Sn$_x$Cr$_{1-x}$Se$_2$ (x = 0.762) (space group No. 164), disordered solid solution by r2SCAN+rVV10 → ΔE$_f$ -0.5 eV atom⁻¹
GeSiH$_3$ (space group No. 12), (20$\bar{1}$) facet by r2SCAN+rVV10 → surface energy per unit area 0.1 J/m²
Ir2S3 (space group Pbcn), interstitial S by r2SCAN with HSE06 band edges → ZPL position for electron capture by a center of charge +1 1.16 eV, Franck–Condon relaxation energy on electron trapping by the +1 charge state 0.29 eV, E$_{em}$ (radiative e⁻ capture, initial charge +1) 0.87 eV, luminescence band width at 300 K for capture of an electron by the defect with charge +1 0.29 eV
alpha-BBO (BBO) by r²SCAN → highest phonon frequency ω$_{max}$ 1536 cm-1, phonon band centre 562 cm-1, Debye characteristic temperature from the first moment of the phonon spectrum 1079 K, widest gap in the phonon density of states 188 cm-1, zero-point energy (ZPE) 104.6 meV per atom, specific heat at constant volume at 298 K 0.476 J/g·K
CrIrRu5Ti (space group No. 38), at 16 GPa by r2SCAN+SOC → V/N 13 Å^3/atom
ZrS2, sheet by PBEsol → lowest zone-center optical phonon frequency (negative if imaginary) 159.7 cm-1
Ba3MgPtO6 (space group R-3c), (01-12) surface, ending in O over BaMg, from the bulk band edges by r²SCAN → E$_{vac}$ − E$_{CBM}$ 0.7 eV
barium germanate (space group No. 148), +1% (11$\bar{2}$0) biaxial strain, out-of-plane dimension fixed by rigid-ion Morse (force field) → strain-induced change in total energy 2.462 meV per atom, direction-averaged in-plane stress σ$_{ip}$ (positive for tension) 2.770 GPa
AuZn$_2$InSb$_8$ (space group No. 4), temperature: 600, bands: hse06, carriers: holes, doping: 19 by strained cells' stresses (r2SCAN) → P-wave modulus M as provided to AMSET 73 GPa
LaZn on top of AlN(10$\bar{1}$0) by r²SCAN → interface energy E$_{int}$ 1.34 J/m²
Ba$_6$Bi$_2$Al$_{12}$O$_{27}$ (space group No. 146) by r²SCAN → number of electrons in occupied 3p states per Al atom 0.7, DOS-weighted average of E − E$_{VBM}$ over occupied Al 3p states -3.35 eV, number of electrons in occupied 2p states per O atom 5.3, DOS-weighted average of E − E$_{VBM}$ over occupied O 2p states -2.26 eV
BaCaCoO$_4$ (space group No. 11) by r2SCAN+U → shear modulus 19.4 GPa, Young's modulus of elasticity 52.6 GPa, Poisson's ratio ν 0.36, volumetric mass density 4.48 g cm⁻³, bulk modulus of elasticity 55.5 GPa, Ranganathan–Ostoja-Starzewski anisotropy index 9.8
ordered In$_{0.875}$Al$_{0.125}$As (space group No. 216), CB electrons by HSE06 + spin-orbit coupling → S (900 K, doping 1e+18 cm⁻³) -255 uV/K, S (900 K, doping 1e+19 cm⁻³) -113 uV/K
perovskite lanthanum scandate, +1.6% (001) biaxial strain, out-of-plane dimension fixed by evGW0@PBEsol → calculated band-gap energy 7.2 eV; vs measured: unstrained LaScO3 (Pnma): band gap 6.0 eV (onset of optical conductivity)
Li$_3$RhNp$_2$Se$_6$ (space group No. 12) by r²SCAN → average Bader volume per Li atom 4.0 Å3, average Bader volume per Rh atom 16.4 Å3, average Bader volume per Np atom 21.5 Å3, average Bader volume per Se atom 33.0 Å3
Rb3AuCl2 (space group I4/mmm) by PBEsol → lowest zone-center optical phonon frequency (negative if imaginary) 22.84 cm-1, orientationally averaged electronic relative permittivity ε$_r$,∞ 2.908, mean long-wavelength refractive index 1.705, optical anisotropy Δn (n$_e$ − n$_o$) -0.060
Al(100)/α-In$_2$Se$_3$ monolayer (tetrahedral In down) junction by r2SCAN+rVV10 with HSE06 band edges (remark: this method failed a lab check: a barrier's change between two contacts, against spectra) → n-type SBH 0.336 eV, p-type SBH 1.201 eV
1T-ZrTe2 (space group P-3m1), Hf substituting for Zr, 1 in 9 by PET-MAD-S 1.6 (machine-learned potential) (remark: doubtful: it includes the strain energy of another functional's geometry) → substitution energy 0.2 eV
Ba3Mg4Sn4 (space group Immm) by r²SCAN → average Bader volume per Ba atom 29.4 Å3, average Bader volume per Mg atom 9.8 Å3, average Bader volume per Sn atom 52.7 Å3
Sr$_3$Ir$_3$Si$_2$ (space group No. 62) by r²SCAN → calculated band-gap energy 0.0 eV
CoGeSe (space group P21) by r²SCAN → effective mass of electrons 1.60 m0
HoNi2B2 (space group C2/c, #15) by r²SCAN → small-sphere absorption in water over the 400–700 nm range 19 μm²/μm³, small-sphere absorption in water over the 700–1350 nm range 6.1 μm²/μm³
VNi$_3$ (space group No. 194) by PBEsol+SOC → near-Fermi-level density of states (DOS, window half-width ≈ 0.2 eV) 0.865 states/eV per atom
niobium diphosphide (space group No. 12), CB electrons by r2SCAN + spin-orbit coupling (remark: The undoped crystal's own electrons and holes change the coefficient by 10 μV/K or more up to 10²⁰ per cm³ at 300 K, up to 10²⁰ at 600 K and up to 10²⁰ at 900 K, and the second set's often at heavier doping and lower temperature too. Those values, of which some even have their sign reversed, hang on the overlap, and on giving electrons and holes the same relaxation time. r2SCAN can close a real gap. HSE06 gives these bands no gap) → S (300 K, doping 1e+18 cm⁻³) 26 uV/K, S (300 K, doping 1e+19 cm⁻³) 24 uV/K, S (300 K, doping 1e+20 cm⁻³) -6 uV/K, S (300 K, doping 1e+21 cm⁻³) -27 uV/K